DFT results

r²SCAN predicts that perovskite PrCoO3 (Pnma) has a volume of 11 Å3/atom. Experimentally, it has a volume of 10.89 Å³/atom (diffraction).
r2SCAN+rVV10 gives tetragonal LuAsO4 (I41/a) a ΔH_f of -2.6 eV atom⁻¹.
PET-OMat-S (machine-learned potential) gives monoclinic InAlB2Sb4 (Cm) a K_0 of 54 GPa.
r²SCAN predicts that monoclinic Hg3ZrS2Cl6 (P21/c) has an average electron effective mass of 1.32 m_0.
r2SCAN+D4 predicts that orthorhombic P3N3Br3F3 (Cmc21) has a volume of 20 Å3/atom. When it is measured, the volume is 21.12 Å³/atom (diffraction).
r²SCAN gives tetragonal MgCo2Ge2 (I4/mmm) a magnetization M of 0.0 Bohr magnetons per atom.
PBE+D3(BJ) predicts that 2H-SnS2 (P-3m1) (-2% biaxial strain in the (0001) plane) has a hole conductivity effective mass (directional harmonic mean) of 0.548 m_0, a Hill-averaged shear modulus G_H of 23.83 GPa, a Young's modulus (Voigt–Reuss–Hill average) of 59.68 GPa, an elastic tensor component C11 of 143.9 GPa and an elastic tensor component C12 of 39.56 GPa.
DFT-LDA predicts that orthorhombic InGa2N3 (Cmc21) (remark: doubtful: it includes the strain energy of another functional's geometry) has a ΔH_f of -0.7 eV atom⁻¹.
rev-vdW-DF2 gives rhombohedral TeCl6 (R-3) a ρ_calc of 2.97 g/cm^3 and a decomposition energy (negative if stable) of 78 meV/atom.
r²SCAN gives rhombohedral Sc5ZnGa2 (R-3m) a magnetization M of 0.3 Bohr magnetons per atom.
PBEsol, from the optical spectrum gives B1 NbC (wavelength: 633, thickness: 10) a Drude plasma frequency of 7.58 eV.
GGA-PBEsol predicts that Ta3Si (Pm-3n) (on the lattice of V3Si) has a lowest Γ-point phonon frequency excluding acoustic modes (imaginary reported as negative) of 117.9 1/cm, an electron-phonon coupling strength λ of 0.564 and an electron mean free path (EMFP) at 300 K of 4.354 nm.